* rutile RuO2: DFT-PBEsol basal-plane ρ_e-ph at 300 K 38.56 μΩ cm, phonon-limited resistivity along the c axis at 300 K 40.30 μΩ cm, total EPC strength λ 0.899, electron mean free path at 300 K 4.355 nm; vs measured: resistivity 36.1 μΩ cm (single crystal, 300 K), resistivity 36 μΩ cm (along c, 295 K, AC four-probe)
* Sc2MgSi2 (P4/mbm): DFT (r2SCAN) basal-plane ρ_e-ph at 300 K 35.76 μΩ cm, phonon-limited resistivity along the c axis at 300 K 21.55 μΩ cm, total EPC strength λ 0.199, electron mean free path at 300 K 10.27 nm
* Ti3Ni3GeSi2 (P-62m): DFT (r2SCAN) (remark: doubtful) basal-plane ρ_e-ph at 300 K 173.1 μΩ cm, phonon-limited resistivity along the c axis at 300 K 76.32 μΩ cm, total EPC strength λ 0.347, electron mean free path at 300 K 2.384 nm
* Pt3Rh (P-6m2): DFT-PBEsol (remark: doubtful) basal-plane ρ_e-ph at 300 K 14.87 μΩ cm
* OsB (I41md): DFT (r2SCAN) basal-plane ρ_e-ph at 300 K 24.24 μΩ cm, phonon-limited resistivity along the c axis at 300 K 21.19 μΩ cm, total EPC strength λ 0.589, electron mean free path at 300 K 4.662 nm
* Y2NS (P63/mmc), on the lattice of Sc2NS: DFT-PBEsol basal-plane ρ_e-ph at 300 K 10.28 μΩ cm, phonon-limited resistivity along the c axis at 300 K 56.02 μΩ cm, total EPC strength λ 0.289, electron mean free path at 300 K 10.67 nm
* MgTi2Zr (P4mm): DFT (r2SCAN) basal-plane ρ_e-ph at 300 K 59.90 μΩ cm, phonon-limited resistivity along the c axis at 300 K 75.90 μΩ cm, total EPC strength λ 0.501, electron mean free path at 300 K 4.763 nm
* CaYSe2 (P4/mmm): DFT (r2SCAN) basal-plane ρ_e-ph at 300 K 26.58 μΩ cm, phonon-limited resistivity along the c axis at 300 K 19.97 μΩ cm, total EPC strength λ 0.373, electron mean free path at 300 K 8.603 nm
* BaAlAu2Zn (I-4m2): DFT (r2SCAN) basal-plane ρ_e-ph at 300 K 26.02 μΩ cm, phonon-limited resistivity along the c axis at 300 K 80.16 μΩ cm, total EPC strength λ 0.685, electron mean free path at 300 K 4.686 nm
* PtPdNi2Si2 (P4mm), +1.6% uniaxial strain along [001], other dimensions held: DFT-PBEsol basal-plane ρ_e-ph at 300 K 12.18 μΩ cm, phonon-limited resistivity along the c axis at 300 K 15.70 μΩ cm, total EPC strength λ 0.136, electron mean free path at 300 K 22.15 nm
* TiCu2Sn (P4/mmm), on the lattice of TiCu2Ge: DFT-PBEsol basal-plane ρ_e-ph at 300 K 15.49 μΩ cm, phonon-limited resistivity along the c axis at 300 K 22.59 μΩ cm, total EPC strength λ 0.286, electron mean free path at 300 K 7.481 nm
* CaNiCuSi2 (I-4m2): DFT (r2SCAN) basal-plane ρ_e-ph at 300 K 14.27 μΩ cm, phonon-limited resistivity along the c axis at 300 K 10.85 μΩ cm, total EPC strength λ 0.350, electron mean free path at 300 K 8.568 nm
* Mg5Zn (R32): DFT (r2SCAN) basal-plane ρ_e-ph at 300 K 8.270 μΩ cm, phonon-limited resistivity along the c axis at 300 K 5.965 μΩ cm, total EPC strength λ 0.293, electron mean free path at 300 K 18.10 nm
* ZrNi2In (P63/mmc): DFT (r2SCAN) basal-plane ρ_e-ph at 300 K 18.98 μΩ cm, phonon-limited resistivity along the c axis at 300 K 23.18 μΩ cm, total EPC strength λ 0.335, electron mean free path at 300 K 6.044 nm
* CaMgGa3 (I-4m2): DFT (r2SCAN) basal-plane ρ_e-ph at 300 K 11.98 μΩ cm, phonon-limited resistivity along the c axis at 300 K 23.37 μΩ cm, total EPC strength λ 0.286, electron mean free path at 300 K 15.29 nm
* Ta2NbIn (P4/mmm), on the lattice of Zr2NbIn: DFT (r2SCAN) basal-plane ρ_e-ph at 300 K 40.00 μΩ cm, phonon-limited resistivity along the c axis at 300 K 107.9 μΩ cm, total EPC strength λ 0.532, electron mean free path at 300 K 3.876 nm
* TiZrCN (R3m): DFT (r2SCAN) basal-plane ρ_e-ph at 300 K 16.15 μΩ cm, phonon-limited resistivity along the c axis at 300 K 14.81 μΩ cm, total EPC strength λ 0.509, electron mean free path at 300 K 6.626 nm
* Ni6SnAs (P4/mmm): DFT (r2SCAN) basal-plane ρ_e-ph at 300 K 28.23 μΩ cm, phonon-limited resistivity along the c axis at 300 K 42.99 μΩ cm, total EPC strength λ 0.228, electron mean free path at 300 K 5.927 nm
* ordered CuS0.5Te0.5 (P-4m2): DFT (r2SCAN) basal-plane ρ_e-ph at 300 K 18.04 μΩ cm, phonon-limited resistivity along the c axis at 300 K 36.78 μΩ cm, total EPC strength λ 0.418, electron mean free path at 300 K 7.328 nm
* TaRu (P4/nmm): DFT-PBEsol basal-plane ρ_e-ph at 300 K 31.96 μΩ cm, phonon-limited resistivity along the c axis at 300 K 68.68 μΩ cm, total EPC strength λ 0.893, electron mean free path at 300 K 3.471 nm
* MgRh2AgB (P4/mmm): DFT-PBEsol (remark: doubtful) basal-plane ρ_e-ph at 300 K 43.20 μΩ cm, phonon-limited resistivity along the c axis at 300 K 34.07 μΩ cm, total EPC strength λ 0.198, electron mean free path at 300 K 16.37 nm